r²SCAN gives Ga7BN8 (space group Cm) an average linear TEC at T = 200 K of 2.8 ppm/K, an average linear TEC at room temperature of 4.3 ppm/K, an average linear TEC at T = 400 K of 5.3 ppm/K, an average linear TEC at T = 500 K of 5.8 ppm/K, an average linear TEC at T = 700 K of 6.4 ppm/K and an average linear TEC at T = 1000 K of 6.7 ppm/K. r²SCAN predicts that wolframite-type MgWO4 (space group P2/c) has an average linear TEC at T = 100 K of 2.7 ppm/K, an average linear TEC at T = 200 K of 5.9 ppm/K, an average linear TEC at room temperature of 7.5 ppm/K, an average linear TEC at T = 400 K of 8.3 ppm/K, an average linear TEC at T = 500 K of 8.8 ppm/K and an average linear TEC at T = 700 K of 9.3 ppm/K. As measured, MgWO4 (P2/c) has a linear thermal expansion coefficient of 8.26 10⁻⁶/K (along b, 303 to 873 K, high-temperature powder XRD).